- TaNi3Pt4 (I4/mmm, no. 139), (1 1 4) slab, outermost layer TaNi3Pt4, subsurface TaNi3Pt4: r²SCAN work function φ 5.09 eV
- FeRhPd2 (P4/mmm, no. 123), spin spiral with a rotation angle of 120°: LDA DOS near EF (about ±0.4 eV) 1.154 states/eV per atom, largest local magnetic moment (spin contribution) 3.099 Bohr magnetons
- Sr2IrCd (Cm, no. 8), +2.25% (001) biaxial strain, out-of-plane dimension fixed: GGA-PBEsol lowest optical-branch frequency at the BZ center (negative for an imaginary mode) 75.80 cm^-1
- Nb4AlC3 (P63/mmc, no. 194): optB88-vdW G_iso 144 GPa, isotropic Young's modulus 353 GPa, isotropic Poisson's ratio 0.227, elastic stiffness constant C11 419 GPa, elastic stiffness constant C12 124 GPa, elastic stiffness constant C13 131 GPa; vs experiment: shear modulus = 127 GPa, Young's modulus = 306 GPa (413 MAX phase), Poisson's ratio = 0.2 (413 MAX phase)
- ordered Hg0.5Cd0.5Te (I-42d, no. 122), CB electrons: r2SCAN+SOC (remark: The undoped crystal's own electrons and holes change the coefficient by 10 μV/K or more up to 10¹⁸ per cm³ at 600 K and up to 10¹⁸ at 900 K, and the second set's often at heavier doping and lower temperature too. Those values hang on the gap, and on giving electrons and holes the same relaxation time. r2SCAN usually makes a gap too narrow. HSE06 gives these bands a gap of 0.48 eV) thermoelectric power at 300 K and a carrier density of 1e+18 cm⁻³ -88 μV K⁻¹, thermoelectric power at 300 K and a carrier density of 1e+19 cm⁻³ -38 μV K⁻¹
- Co3O2F4 (P21/c, no. 14): r2SCAN+U shifted to the HSE06 gap n at 589 nm along the indicatrix axis 48° from the crystallographic c axis 2.07, refractive index for 589 nm light polarised at an angle of 23° to the a-axis 2.42, b-axis refractive index at 589 nm 2.59
- Zr3ZnS (Cmcm, no. 63): PBEsol with the coupling to phonons Sommerfeld coefficient 16.28 mJ/(mol K²)
- Tl4BaS7 (Pmn21, no. 31): r²SCAN compression modulus 22 GPa
- Pt5GaAl2 (Pbam): r²SCAN heat of formation -0.83 eV atom⁻¹
- SrRuO5 (P21/c, no. 14): r²SCAN calculated bandgap 0.29 eV
- ScPd9Sb2 (P4/mmm): r²SCAN interband ε2 at 0.5 eV 39, interband ε2 at 0.75 eV 60, interband ε2 at 1 eV 43, interband ε2 at 1.25 eV 36, interband ε2 at 1.5 eV 32, interband ε2 at 2 eV 30
- V2Pd9Sn (P4/mmm): r²SCAN V spin moment magnitude (with SOC) 1.68 Bohr magnetons
- Ni2ZnGa2 (P-3m1, no. 164): r²SCAN worst-axis resistivity scaling figure of merit ρ0 × λ 11.7 ×10⁻¹⁶ Ω m²
- W2Ir6SiGe3 (I4mm): LDA (remark: doubtful: it includes the strain energy of another functional's geometry) heat of formation -0.16 eV atom⁻¹
- sulvanite-type Cu3TaS4 (P-43m), N on S's site, in the growth that favours it most: r2SCAN with HSE06 band edges (remark: further charges may be stable) formation energy (EF = Eg/2) 2.25 eV
- SrPdBi2 (Cmcm, no. 63): r2SCAN+rVV10 electronic density of states N(EF) with SO coupling 0.37 per eV per atom